Simulation summary

According to r2SCAN, a (10-13) slab of ZnSbAsO6 [P-31c, no. 163] (top layer a half layer of O, then O, As, O, Zn, O, As, O, 2 O and SbO2, from the bulk band edges) has an E_vac − E_VBM of 8.6 eV. According to r2SCAN+rVV10, amorphous As30Ge29Se41 (remark: a learned potential made the glass) has a harmonic lattice specific heat CV at 500 K of 0.322 J/g·K and a harmonic lattice specific heat CV at 600 K of 0.324 J/g·K. According to r2SCAN, Au5CuMn [P4/mmm, no. 123] has an electric field gradient Vzz at Mn of 0.29 ×10²¹ V/m², an asymmetry parameter η of the Mn EFG tensor of 0.30, a magnitude of e²qQ/h at the Mn site of 2.29 MHz, a frequency of the uppermost Mn NQR line of 0.674 MHz, an electric field gradient Vzz at Cu of -0.88 ×10²¹ V/m² and an asymmetry parameter η of the Cu EFG tensor of 0.07. According to r2SCAN, Sn2AuSr [Cmcm, no. 63] (+2% strain applied along the [100] axis) has a mean atomic volume of 28 Å³ per atom. According to r2SCAN with HSE06's shift, Bi0.25Ga0.15Al0.11Te0.49O1.745 glass (remark: a learned potential made the glass) has a calculated optical band gap Eg from the Tauc plot of 3.696 eV and a RI at 633 nm of 2.113. According to r2SCAN, RbK3Ge2As4 [Cm, no. 8] (-1% strain applied along the [100] axis) (remark: doubtful) has an average electronic part of the relative permittivity of 6.046 and a directionally averaged long-wavelength refractive index of 2.459. According to HSE06, Ge2As2Te5 [P-3m1] has a calculated band gap Eg of 0.5 eV. At the r2SCAN level, a (111) slab of CaCTeO5 [Pbca, no. 61] (top layer O, then 3 O) shows an occupied surface-state energy referenced to the valence band top of 0.37 eV, an unoccupied surface-state position below the conduction band edge of 0.40 eV and a directionally averaged tensile surface stress of 0.1 N/m. At the r2SCAN level, AgPt6Sb [Fm-3m, no. 225] shows a platinum 5d density of states at the Fermi energy per eV per platinum atom of 0.75, a silver 4d density of states at the Fermi energy per eV per silver atom of 0.080, an antimony 5s density of states at the Fermi energy per eV per antimony atom of 0.020 and an antimony 5p density of states at the Fermi energy per eV per antimony atom of 0.056. According to r2SCAN+rVV10 with HSE06 band edges, S on N's site in C14H10Br2Cu2N4 [C2/c] (site 8f at 0.07 0.27 0.09) (remark: further charges may be stable) has an acceptor ionization energy (0/1-) of 1.60 eV. According to r2SCAN, PdEuP [P63/mmc, no. 194] has an average imaginary part of the interband relative permittivity (800–2500 nm) of 21. According to a hybrid's calculation of manganese's light (HSE06 ΔSCF on r2SCAN+U's structure, scaled to measurement), Zn2BaO3 [Immm, no. 71] has an Eem(Mn²⁺) of 1.637 eV. At the r2SCAN+rVV10 with HSE06 band edges level, bcc Na(111)/hexagonal MoSe2(0001) (remark: this method failed a lab check: a barrier's change between two metals on one substrate) shows a φBn of 0.38 eV and a φBp of 1.02 eV. At the r2SCAN level, Ga4LaCa3 [P4/mmm, no. 123] shows a mean atoms-in-molecules (AIM) charge on Ca of 1.31 e, a mean atoms-in-molecules (AIM) charge on La of 1.22 e and a mean atoms-in-molecules (AIM) charge on Ga of -1.29 e. According to r2SCAN, BaV2O5(SeO3) [Pnma] has an electron DOS effective mass of 4.4 m_0, an electron effective density of states (Nc) at 300 K of 2.3e+20 per cm³, an energy separation to the next conduction band of 0.00 eV, a mh of 10 m_0, a density of states effective mass of holes of 11 m_0 and an effective DOS Nv (T = 300 K) of 9.6e+20 per cm³. According to r2SCAN+U, Ti10BaO20 [P-1, no. 2] has an effective DOS Nv (T = 300 K) of 4.5e+20 per cm³, a separation of the two highest valence bands in the VBM spin channel of 0.03 eV and an absolute VBM↑–VBM↓ separation of 2.76 eV.